Formula, Symmetry, Case, Method, Remark, Result, expt.
MgZnO2, #160, (0001) plane strained biaxially by -0.75%, PBEsol, -, lowest zone-centre optic mode frequency (negative when imaginary) 112.0 1/cm, -
rubidium auride oxide, #221, at the lattice parameters of K3AuO, r²SCAN, -, mean nearest-neighbour (NN) spacing 2.831 Å; average Rb-site bond length (2 nearest neighbors) 2.614 Å, -
BaHgO2, #166, -, PBEsol, -, lowest zone-centre optic mode frequency (negative when imaginary) 78.04 1/cm, -
double perovskite Cs2NaScF6, -, -, PBEsol, -, cell volume per atom 17.0 Å^3/atom, -
Ga4P3As, #156, "Ge atom occupying an As lattice site, 1/4 substitution", PBE, -, cell parameter a 3.913 Å; cell parameter along the c axis 13.00 Å; average distance from the dopant site to its 4 nearest neighbors 2.442 Å; ΔV/V (per-atom volumes) 0.014 %, -
HgZn2S3, P3m1, -, GLLB-SC, -, electron effective mass m* 0.15 mₑ, -
Cu2SiS3, Imm2, -, HSE06, -, magnetization M 0.00 μB/atom, -
TiNbMoRu, F-43m, -, PBE, -, electronic DOS in a window of about ±0.2 eV centered on the Fermi energy 0.782 states/eV per atom; average vF 3.951 10⁵ m/s, -
radium carbonate, #186, -, HSE06, -, theoretical direct band gap 5.82 eV; mass density 5.72 g/cm^3, -
GaB2P3, #119, -, PBEsol, -, mass density 3.624 g/cm^3; mean nearest-neighbour (NN) spacing 2.051 Å; cell parameter a 3.374 Å; cell parameter along the c axis 14.83 Å; average B-site bond length (4 nearest neighbors) 2.010 Å, -
B2 VMn, -, -, MACE-MPA-0 (machine-learned potential), -, cell volume per atom 11.9 Å^3/atom, volume 12.19 Å³/atom (diffraction)
Y2InN3, #164, -, r2SCAN0, -, theoretical lowest direct bandgap 4.093 eV, -
MnFeO4, #109, transition: Curie, PBE force theorem, -, force-theorem Weiss temperature -886 K, -
CuAu-ordered InGaSb2, #115, -, PBEsol, without LO-TO splitting, highest optical phonon frequency at Γ 201 1/cm, -
1T-ferrous chloride, #164, "freestanding sheet, layer count 2", rev-vdW-DF2, -, cleaving energy 0.25 J m⁻², -
LiScS2, #166, -, r²SCAN, -, electronic dielectric constant 6.16; lowest zone-center optical phonon frequency 180 1/cm; highest Γ-point phonon frequency including LO–TO splitting 404 1/cm; ω_min of the polar optical modes 180 1/cm; zero-frequency birefringence 0.72, -